{"compound": "delafossite AgCrO2", "space_group": "R-3m", "method": "DFT (PBE)", "maximum magnetic moment on an individual atom [μB]": 2.31, "μ_0M_s [T]": 0.00, "energetic preference for ferromagnetism over the lowest-lying alternative ordering [meV per magnetic atom]": -35}
{"compound": "Cs3Cr4O12", "space_group": "R3, #146", "method": "r2SCAN meta-GGA", "remark": "the magnetic order is undecided", "maximum magnetic moment on an individual atom [μB]": 2.28, "μ_0M_s [T]": 0.09}
{"compound": "KLuMnSe3", "space_group": "Cmcm, #63", "method": "r²SCAN+rVV10", "maximum magnetic moment on an individual atom [μB]": 4.08, "μ_0M_s [T]": 0.00, "energetic preference for ferromagnetism over the lowest-lying alternative ordering [meV per magnetic atom]": -87}
{"compound": "MnScTiO4", "space_group": "C2/c, #15", "method": "r²SCAN+U+rVV10", "maximum magnetic moment on an individual atom [μB]": 4.05, "μ_0M_s [T]": 0.00, "energetic preference for ferromagnetism over the lowest-lying alternative ordering [meV per magnetic atom]": -19}
{"compound": "MnBO3", "space_group": "C2/c", "method": "r²SCAN+U", "maximum magnetic moment on an individual atom [μB]": 3.42, "μ_0M_s [T]": 1.02, "energetic preference for ferromagnetism over the lowest-lying alternative ordering [meV per magnetic atom]": 9}
{"compound": "NbMnRh6", "space_group": "Fm-3m, #225", "method": "DFT (PBE)", "maximum magnetic moment on an individual atom [μB]": 3.07, "μ_0M_s [T]": 0.26, "magnitude of the spin polarisation of the Fermi-level density of states [%]": 44, "energetic preference for ferromagnetism over the lowest-lying alternative ordering [meV per magnetic atom]": 34}
{"compound": "Ba2Mn2AsP3", "space_group": "Imm2, #44", "method": "r2SCAN meta-GGA", "maximum magnetic moment on an individual atom [μB]": 3.75, "μ_0M_s [T]": 0.00, "energetic preference for ferromagnetism over the lowest-lying alternative ordering [meV per magnetic atom]": -535}
{"compound": "CuVF7", "space_group": "P21/m", "method": "r²SCAN+U", "maximum magnetic moment on an individual atom [μB]": 0.72, "μ_0M_s [T]": 0.00, "energetic preference for ferromagnetism over the lowest-lying alternative ordering [meV per magnetic atom]": -119}
{"compound": "Cs2La2CoS5", "space_group": "R3m, #160", "method": "r²SCAN+rVV10", "maximum magnetic moment on an individual atom [μB]": 2.41, "μ_0M_s [T]": 0.00, "energetic preference for ferromagnetism over the lowest-lying alternative ordering [meV per magnetic atom]": -58}
{"compound": "Sc2Sb", "space_group": "P4/nmm", "method": "DFT (PBE)", "maximum magnetic moment on an individual atom [μB]": 0.25, "μ_0M_s [T]": 0.05, "magnitude of the spin polarisation of the Fermi-level density of states [%]": 14, "energetic preference for ferromagnetism over the lowest-lying alternative ordering [meV per magnetic atom]": 1}
{"compound": "LiCoMoCl6", "space_group": "P312", "method": "r²SCAN+rVV10", "maximum magnetic moment on an individual atom [μB]": 2.46, "μ_0M_s [T]": 0.00}
{"compound": "CrMnAs", "space_group": "P4/nmm, #129", "method": "r2SCAN meta-GGA", "maximum magnetic moment on an individual atom [μB]": 3.94, "μ_0M_s [T]": 0.00, "energetic preference for ferromagnetism over the lowest-lying alternative ordering [meV per magnetic atom]": -384.7, "lab value": "ordered moment = 3.14 μB (Cu2Sb type, for Mn, M(II) site, mainly Mn)"}
{"compound": "Fe3Zn", "space_group": "P6_3/mmc, #194", "method": "r2SCAN meta-GGA", "maximum magnetic moment on an individual atom [μB]": 2.74, "μ_0M_s [T]": 1.86, "magnitude of the spin polarisation of the Fermi-level density of states [%]": 68, "energetic preference for ferromagnetism over the lowest-lying alternative ordering [meV per magnetic atom]": 59}
{"compound": "Ba3LaCu3NiO8", "space_group": "C2/c", "method": "r2SCAN meta-GGA", "maximum magnetic moment on an individual atom [μB]": 1.53, "μ_0M_s [T]": 0.00, "energetic preference for ferromagnetism over the lowest-lying alternative ordering [meV per magnetic atom]": -67}
{"compound": "TmAgH", "space_group": "P4/mmm, #123", "method": "r2SCAN meta-GGA", "remark": "4f moments left out", "maximum magnetic moment on an individual atom [μB]": 0.10, "μ_0M_s [T]": 0.09, "magnitude of the spin polarisation of the Fermi-level density of states [%]": 30, "energetic preference for ferromagnetism over the lowest-lying alternative ordering [meV per magnetic atom]": 14.8}
{"compound": "RbGdO2", "space_group": "R-3m, #166", "method": "HSE06 hybrid DFT", "maximum magnetic moment on an individual atom [μB]": 6.89, "μ_0M_s [T]": 0.00, "energetic preference for ferromagnetism over the lowest-lying alternative ordering [meV per magnetic atom]": -2}
{"compound": "KTl2PdCl5", "space_group": "P4/mmm, #123", "method": "r²SCAN+rVV10", "maximum magnetic moment on an individual atom [μB]": 0.78, "μ_0M_s [T]": 0.00}
{"compound": "CsNiO2", "space_group": "C2/c", "method": "r2SCAN meta-GGA", "remark": "the magnetic order is undecided", "maximum magnetic moment on an individual atom [μB]": 0.66, "μ_0M_s [T]": 0.13, "energetic preference for ferromagnetism over the lowest-lying alternative ordering [meV per magnetic atom]": 0.0}
{"compound": "Mn2PdPt", "space_group": "P4/mmm", "method": "DFT (PBE)", "maximum magnetic moment on an individual atom [μB]": 3.73, "μ_0M_s [T]": 0.00, "magnitude of the spin polarisation of the Fermi-level density of states [%]": 0.0, "energetic preference for ferromagnetism over the lowest-lying alternative ordering [meV per magnetic atom]": -285, "lab value": "ordered moment = 4.093 μB (L1_0 (CuAu-I type), Pt/Pd disordered, for Mn, 296 K, neutron powder diffraction)"}
{"compound": "NpB2", "space_group": "P6/mmm, #191", "method": "DFT (PBE)", "maximum magnetic moment on an individual atom [μB]": 2.09, "μ_0M_s [T]": 0.00, "magnitude of the spin polarisation of the Fermi-level density of states [%]": 0.0, "energetic preference for ferromagnetism over the lowest-lying alternative ordering [meV per magnetic atom]": -50, "lab value": "saturation moment per atom = 0.1 μB (AlB2 type, approximate, magnetization)"}
{"compound": "Zn3CrS4", "space_group": "I222", "method": "r²SCAN+rVV10", "remark": "the magnetic order is undecided", "maximum magnetic moment on an individual atom [μB]": 3.27, "μ_0M_s [T]": 0.30, "energetic preference for ferromagnetism over the lowest-lying alternative ordering [meV per magnetic atom]": 0.2}
{"compound": "Co6Zn", "space_group": "R-3, #148", "method": "r2SCAN meta-GGA", "maximum magnetic moment on an individual atom [μB]": 1.89, "μ_0M_s [T]": 1.59, "magnitude of the spin polarisation of the Fermi-level density of states [%]": 66}
{"compound": "RbTc2O3F3", "space_group": "Fdd2, #43", "method": "r²SCAN+rVV10", "maximum magnetic moment on an individual atom [μB]": 1.23, "μ_0M_s [T]": 0.00, "energetic preference for ferromagnetism over the lowest-lying alternative ordering [meV per magnetic atom]": -282}
{"compound": "L12 FePt3", "space_group": "Pm-3m", "method": "r2SCAN meta-GGA", "maximum magnetic moment on an individual atom [μB]": 3.61, "μ_0M_s [T]": 0.00, "magnitude of the spin polarisation of the Fermi-level density of states [%]": 0.0, "energetic preference for ferromagnetism over the lowest-lying alternative ordering [meV per magnetic atom]": -36, "lab value": "ordered moment = 3.3 μB (for Fe, neutron diffraction); Fe0.25Pt0.75 (alloy, Fm-3m): saturation moment per atom = 0.94 μB (4.2 K, magnetization)"}
{"compound": "Cu2Co9O11", "space_group": "C2/m, #12", "method": "r²SCAN+U", "maximum magnetic moment on an individual atom [μB]": 2.58, "μ_0M_s [T]": 0.00, "energetic preference for ferromagnetism over the lowest-lying alternative ordering [meV per magnetic atom]": -56.2}
{"compound": "Ba3NiRu2O9", "space_group": "P6_3/mmc, #194", "method": "r2SCAN meta-GGA", "maximum magnetic moment on an individual atom [μB]": 1.72, "μ_0M_s [T]": 0.00, "energetic preference for ferromagnetism over the lowest-lying alternative ordering [meV per magnetic atom]": -27}
{"compound": "Mn2ZrN4", "space_group": "Fd-3m, #227", "method": "r2SCAN meta-GGA", "maximum magnetic moment on an individual atom [μB]": 2.70, "μ_0M_s [T]": 0.92, "energetic preference for ferromagnetism over the lowest-lying alternative ordering [meV per magnetic atom]": 3}
{"compound": "Rb2HgPdF6", "space_group": "P4/mbm, #127", "method": "r2SCAN meta-GGA", "maximum magnetic moment on an individual atom [μB]": 1.25, "μ_0M_s [T]": 0.00, "energetic preference for ferromagnetism over the lowest-lying alternative ordering [meV per magnetic atom]": -270}
{"compound": "Pb2MnSiO6", "space_group": "C2/c, #15", "method": "r²SCAN+U", "maximum magnetic moment on an individual atom [μB]": 2.60, "μ_0M_s [T]": 0.00, "energetic preference for ferromagnetism over the lowest-lying alternative ordering [meV per magnetic atom]": -1}
{"compound": "Sc3Hg4Si", "space_group": "Immm, #71", "method": "r2SCAN meta-GGA", "maximum magnetic moment on an individual atom [μB]": 0.20, "μ_0M_s [T]": 0.00, "magnitude of the spin polarisation of the Fermi-level density of states [%]": 0.0, "energetic preference for ferromagnetism over the lowest-lying alternative ordering [meV per magnetic atom]": -4}
{"compound": "Gd3Ni3Bi4", "space_group": "I-43d, #220", "method": "r2SCAN meta-GGA", "remark": "the magnetic order is undecided", "maximum magnetic moment on an individual atom [μB]": 7.10, "μ_0M_s [T]": 0.36, "magnitude of the spin polarisation of the Fermi-level density of states [%]": 7, "energetic preference for ferromagnetism over the lowest-lying alternative ordering [meV per magnetic atom]": -11}
{"compound": "La2Ce2Al3O10", "space_group": "I4/mmm, #139", "method": "DFT (PBE)", "maximum magnetic moment on an individual atom [μB]": 0.87, "μ_0M_s [T]": 0.13, "magnitude of the spin polarisation of the Fermi-level density of states [%]": 88, "energetic preference for ferromagnetism over the lowest-lying alternative ordering [meV per magnetic atom]": 0.0}